compound; space group; case; lab value; functional; result
Fe5CoGe6 (100) surface; P2/m; terminated by 0.5 Ge (out of FeGe3), with half a plane of FeCo, FeGe2.5 (out of FeGe3) and 2 Fe beneath; -; r²SCAN; E_vac − EF 4.60 eV
ε-GaTe; P-6m2; -; -; r²SCAN; "Kurtz–Perry effective second-harmonic generation coefficient dKP 37.6 pm/V; largest nonlinear optical coefficient d with fundamental and second harmonic polarised in the same direction 54.5 pm/V; Miller's ratio 0.087 pm/V"
ordered Cd0.2Zn0.8Se; I-4m2; -; Cd0.2Zn0.8Se (alloy, zincblende, F-43m): band gap 2.37 eV (film, 300 K, spectroscopic ellipsometry); HSE06+D3; computed band gap Eg 2.22 eV
FeCo4Pt; P6/mmm; -; -; LDA; net magnetic moment μ 1.59 μB/atom
Sc2Zr2O7; C2/m; (010) surface, 4.4 Å film; -; HLE17; surface EA 4.06 eV
Rb2SeI2Cl4; I4/m; V_Cl; -; r2SCAN+rVV10 with HSE06 band edges; "number of unpaired electrons in the +1 charge state 0.00; number of unpaired electrons in the 0 charge state 1; number of unpaired electrons in the -1 charge state 0.00"
TiNb4; C2/m; -; -; PET-OMAD-S (machine-learned potential); volume per atom 17.3 A^3/atom
Y2AgGa3; P3m1; -; -; r²SCAN; "EFG tensor eigenvalue Vzz for Ag 9.58 ×10²¹ V/m²; EFG asymmetry (Ag) 0.00"
Mg3AlSn2; Cmmm; -; -; r²SCAN; "number of electrons in occupied 3p states per Al atom 2.7; centre of gravity of the occupied Al 3p states with respect to the Fermi energy -3.38 eV; number of electrons in occupied 5s states per Sn atom 1.7; centre of gravity of the occupied Sn 5s states with respect to the Fermi energy -7.33 eV; number of electrons in occupied 5p states per Sn atom 3.4; centre of gravity of the occupied Sn 5p states with respect to the Fermi energy -3.13 eV"
TaVWCrAgAl; P4/nmm; -; -; r²SCAN; "ρ 10.91 g/cc; signed distance to the hull of all other phases (positive above) 179 meV atom⁻¹; cohesive energy Ec 5.08 eV per atom; D(EF) 0.67 per eV per atom"
Ru2InSi; P4/mmm; -; -; r²SCAN; ⟨ε2^inter⟩ (800–2500 nm) 11
Fe5SiB2 (110) surface; I4/mcm; B-terminated, with Fe4B2 beneath; -; r²SCAN; E_vac − EF 4.94 eV
Nb5CuAl4; P4/mmm; -0.8% biaxial strain in the (110) plane; -; PET-OMat-S (machine-learned potential); "E_strained − E_unstrained 0.339 meV atom⁻¹; average in-plane stress (tensile positive) -0.342 GPa"
Fe6Ga2N; P4/mmm; -; -; r²SCAN; "mean density of states in a window of roughly ±0.2 eV centred on EF 0.514 states/eV per atom; spin polarization near the Fermi level -47.08 %; max. atomic spin moment ms 2.703 μB"
Nd10OSe14; I41/acd; -; volume 25.10 Å³/atom (293 K, diffraction); GGA-PBE; volume per atom 25.9 A^3/atom
ordered IrGa0.2Al0.8; P4/mmm; -; -; r²SCAN; "Bader partial charge averaged over Ir sites -2.01 e; Bader partial charge averaged over Ga sites 0.90 e; Bader partial charge averaged over Al sites 2.29 e"
SrCaZr2O6; P4/mmm; -; -; SevenNet-0 (machine-learned potential); lowest zone-center optical phonon frequency (negative if imaginary) -192.2 cm⁻¹
BaLaNO; Pca21; (100) surface, 3.7 Å film; -; HSE; VBM depth below vacuum 2.31 eV
ScOF; Pbca; -; -; r²SCAN; r²SCAN energy gap without spin-orbit interaction 5.16 eV
Cu2GeTe3; Imm2; +2% biaxial strain in the (010) plane; -; PET-MAD-S 1.6 (machine-learned potential); volume per atom 27.6 A^3/atom
CrSnS2; R-3m; -; -; r²SCAN; magnetic polarization (J = μ_0M) from r2SCAN 0.00 T
Dy3Se2; R-3m; -; -; r2SCAN+rVV10; "ρ 8.33 g/cc; signed distance to the hull of all other phases (positive above) 2 meV atom⁻¹; D(EF) 0.49 per eV per atom"
Mg2ZrPt9; P4/mmm; -; -; r²SCAN; density of states at the Fermi level 0.73 per eV per atom
SrY2Te4; P2/m; -; -; WC; electron effective mass m* 0.32 m_0